Within DFT-HSE06, Mg8ZnN6 (space group #193) is found to have an ε∞ of 4.91, an optical index n of 2.22, a refractive index anisotropy (Δn) of 0.104, a reflectivity below the band gap of 0.143 and an electronic contribution to the polarizability of 25.1 Å³ per formula unit. Within r²SCAN and r²SCAN+rVV10, Ba2HfS4 (space group I4/mmm) is found to have an ε∞ of 6.15, an ionic part of the relative permittivity of 22.4, an optical index n of 2.48, a refractive index anisotropy (Δn) of 0.117, a reflectivity below the band gap of 0.181 and an electronic contribution to the polarizability of 28.8 Å³ per formula unit. Within DFT-HSE06, ZnCo3F8 (space group C222) is found to have an ε∞ of 2.20, an optical index n of 1.48, a refractive index anisotropy (Δn) of 0.069, a reflectivity below the band gap of 0.038 and an electronic contribution to the polarizability of 10.7 Å³ per formula unit. Ca3V2Si3O12 (space group P-1) was studied in r²SCAN+U and PBEsol+U, where its ε∞ equals 3.87, its ionic part of the relative permittivity equals 6.22, its optical index n equals 1.97, its refractive index anisotropy (Δn) equals 0.019, its reflectivity below the band gap equals 0.106 and its electronic contribution to the polarizability equals 25.7 Å³ per formula unit. BaLaNiNbO6 (space group #1) was studied in r²SCAN+U and HSE06, where its ε∞ equals 4.68, its ionic part of the relative permittivity equals 26.8, its optical index n equals 2.16, its refractive index anisotropy (Δn) equals 0.035, its reflectivity below the band gap equals 0.135 and its electronic contribution to the polarizability equals 17.2 Å³ per formula unit. Within r²SCAN and r²SCAN+rVV10, NH4BAsO4F (space group Cc) is found to have an ε∞ of 2.52, an ionic part of the relative permittivity of 2.99, an optical index n of 1.59, a refractive index anisotropy (Δn) of 0.036, a reflectivity below the band gap of 0.052 and an electronic contribution to the polarizability of 8.92 Å³ per formula unit. TmAl3C3 (space group #194) was studied in DFT-r2SCAN, where its ε∞ equals 9.73, its optical index n equals 3.12, its refractive index anisotropy (Δn) equals 0.135, its reflectivity below the band gap equals 0.265, its electronic contribution to the polarizability equals 15.2 Å³ per formula unit and its max. polar LO freq. equals 848 cm-1. Ca2V(PO4)(P2O7) (space group P21/c) was studied in r²SCAN+U and HSE06, where its ε∞ equals 2.91, its ionic part of the relative permittivity equals 8.10, its optical index n equals 1.70, its refractive index anisotropy (Δn) equals 0.037, its reflectivity below the band gap equals 0.068 and its electronic contribution to the polarizability equals 18.6 Å³ per formula unit. Within r²SCAN+U and HSE06, K2Mn(SeO4)2·2H2O (space group #2) is found to have an ε∞ of 2.48, an ionic part of the relative permittivity of 3.80, an optical index n of 1.57, a refractive index anisotropy (Δn) of 0.087, a reflectivity below the band gap of 0.050 and an electronic contribution to the polarizability of 19.2 Å³ per formula unit. Within DFT-HSE06, SrBiNbO6 (space group #163) is found to have an ε∞ of 4.12, an optical index n of 2.03, a refractive index anisotropy (Δn) of 0.435, a reflectivity below the band gap of 0.115 and an electronic contribution to the polarizability of 16.7 Å³ per formula unit. wurtz-kesterite Li2CoSnS4 was studied in DFT-HSE06, where its ε∞ equals 4.74, its optical index n equals 2.18, its refractive index anisotropy (Δn) equals 0.054, its reflectivity below the band gap equals 0.137 and its electronic contribution to the polarizability equals 22.5 Å³ per formula unit. Within DFT-HSE06, CoTi(SO4)3 (space group #9) is found to have an ε∞ of 2.97, an optical index n of 1.72, a refractive index anisotropy (Δn) of 0.019, a reflectivity below the band gap of 0.071 and an electronic contribution to the polarizability of 21.9 Å³ per formula unit. Within r²SCAN and r²SCAN+rVV10, ZnSb2F8 (space group #12) is found to have an ε∞ of 2.83, an ionic part of the relative permittivity of 9.62, an optical index n of 1.68, a refractive index anisotropy (Δn) of 0.097, a reflectivity below the band gap of 0.065 and an electronic contribution to the polarizability of 14.0 Å³ per formula unit. Sr3MoO6 (space group #148) was studied in DFT-HSE06, where its ε∞ equals 3.64, its optical index n equals 1.91, its refractive index anisotropy (Δn) equals 0.045, its reflectivity below the band gap equals 0.097 and its electronic contribution to the polarizability equals 17.8 Å³ per formula unit. Y2Ti3O9 (space group #19) was studied in DFT-r2SCAN, where its ε∞ equals 5.30, its frequency of the softest optical mode at the Brillouin-zone center equals 69 cm-1, its highest Γ-point phonon frequency including LO–TO splitting equals 887 cm-1, its minimum eigenvalue of the static dielectric tensor equals 36.6 and its average polar-mode frequency ⟨ω⟩ equals 169 cm-1. KCuZrS3 (space group #63) was studied in DFT-r2SCAN, where its ε∞ equals 7.10, its ionic part of the relative permittivity equals 28.5, its optical index n equals 2.66, its refractive index anisotropy (Δn) equals 0.862, its reflectivity below the band gap equals 0.206 and its electronic contribution to the polarizability equals 20.8 Å³ per formula unit. Within DFT-r2SCAN, Cd3SiO5 (space group #129) is found to have an ε∞ of 4.03, an ionic part of the relative permittivity of 11.9, an optical index n of 2.01, a refractive index anisotropy (Δn) of 0.018, a reflectivity below the band gap of 0.112 and an electronic contribution to the polarizability of 14.0 Å³ per formula unit. Within DFT-r2SCAN, SrCuInS3 (space group P21/m) is found to have an ε∞ of 6.42, an ionic part of the relative permittivity of 10.0, an optical index n of 2.53, a refractive index anisotropy (Δn) of 0.339, a reflectivity below the band gap of 0.188 and an electronic contribution to the polarizability of 20.1 Å³ per formula unit. Within DFT-HSE06, Li8PtO6 (space group #148) is found to have an ε∞ of 3.54, an optical index n of 1.88, a refractive index anisotropy (Δn) of 0.020, a reflectivity below the band gap of 0.094 and an electronic contribution to the polarizability of 13.7 Å³ per formula unit. Within DFT-HSE06, Sc2(SeO3)3·3H2O (space group #161) is found to have an ε∞ of 2.84, an optical index n of 1.69, a refractive index anisotropy (Δn) of 0.044, a reflectivity below the band gap of 0.065 and an electronic contribution to the polarizability of 25.5 Å³ per formula unit. Within r²SCAN and r²SCAN+rVV10, SrCaZnBi2 (space group Cmc21) is found to have an ε∞ of 13.8, an ionic part of the relative permittivity of 7.50, an optical index n of 3.72, a refractive index anisotropy (Δn) of 0.164, a reflectivity below the band gap of 0.332 and an electronic contribution to the polarizability of 29.8 Å³ per formula unit. Gd2S3-type Sc2O3 was studied in DFT-HSE06, where its ε∞ equals 4.67, its optical index n equals 2.16, its refractive index anisotropy (Δn) equals 0.071, its reflectivity below the band gap equals 0.135 and its electronic contribution to the polarizability equals 6.79 Å³ per formula unit. Experiment gives Sc2O3 (Ia-3) an electronic permittivity of 4 (square of refractive index) and a refractive index of 1.9943 (single crystal, at 589.3 nm, small-prism refractometry). Within DFT-r2SCAN, LiSr3TaO6 (space group #167) is found to have an ε∞ of 3.69, an ionic part of the relative permittivity of 16.9, an optical index n of 1.92, a refractive index anisotropy (Δn) of 0.021, a reflectivity below the band gap of 0.099 and an electronic contribution to the polarizability of 17.5 Å³ per formula unit. Within DFT-r2SCAN, cobaltite (CoAsS) is found to have an ε∞ of 18.5, an ionic part of the relative permittivity of 4.02, an optical index n of 4.31, a refractive index anisotropy (Δn) of 0.023, a reflectivity below the band gap of 0.388 and an electronic contribution to the polarizability of 8.77 Å³ per formula unit. Within r²SCANh, SrGa2O4 (space group #11) is found to have an ε∞ of 3.46, a frequency of the softest optical mode at the Brillouin-zone center of 101 cm-1 and a highest Γ-point phonon frequency including LO–TO splitting of 663 cm-1. AuCrGeSe3 (space group #63) was studied in DFT-HSE06, where its ε∞ equals 14.9, its optical index n equals 3.87, its refractive index anisotropy (Δn) equals 0.351, its reflectivity below the band gap equals 0.347 and its electronic contribution to the polarizability equals 25.4 Å³ per formula unit. SbAsP2 (space group #8) was studied in r²SCAN and r²SCAN+rVV10, where its ε∞ equals 19.1, its ionic part of the relative permittivity equals 0.81, its optical index n equals 4.37, its refractive index anisotropy (Δn) equals 0.232, its reflectivity below the band gap equals 0.394 and its electronic contribution to the polarizability equals 19.1 Å³ per formula unit. Within DFT-r2SCAN, La3Mg2Sb3O14 (space group #166) (remark: has imaginary modes) is found to have an ε∞ of 3.89, an optical index n of 1.97, a refractive index anisotropy (Δn) of 0.001, a reflectivity below the band gap of 0.107, an electronic contribution to the polarizability of 33.8 Å³ per formula unit and a max. polar LO freq. of 734 cm-1. Within DFT-HSE06, BiTeCl (space group #186) is found to have an ε∞ of 8.16, an optical index n of 2.86, a refractive index anisotropy (Δn) of 0.829, a reflectivity below the band gap of 0.232 and an electronic contribution to the polarizability of 16.7 Å³ per formula unit. Sr2Bi2O2Te3 (space group C2/m) was studied in r²SCAN and r²SCAN+rVV10, where its ε∞ equals 11.5, its ionic part of the relative permittivity equals 27.1, its optical index n equals 3.38, its refractive index anisotropy (Δn) equals 1.527, its reflectivity below the band gap equals 0.296 and its electronic contribution to the polarizability equals 46.6 Å³ per formula unit. SnTa3(PO4)6 (space group R3) was studied in DFT-HSE06, where its ε∞ equals 3.22, its optical index n equals 1.79, its refractive index anisotropy (Δn) equals 0.111, its reflectivity below the band gap equals 0.081 and its electronic contribution to the polarizability equals 49.2 Å³ per formula unit. Within r²SCAN and r²SCAN+rVV10, Cd5Te4Se (space group P3m1) is found to have an ε∞ of 7.20, an ionic part of the relative permittivity of 3.00, an optical index n of 2.68, a refractive index anisotropy (Δn) of 0.034, a reflectivity below the band gap of 0.209 and an electronic contribution to the polarizability of 53.6 Å³ per formula unit.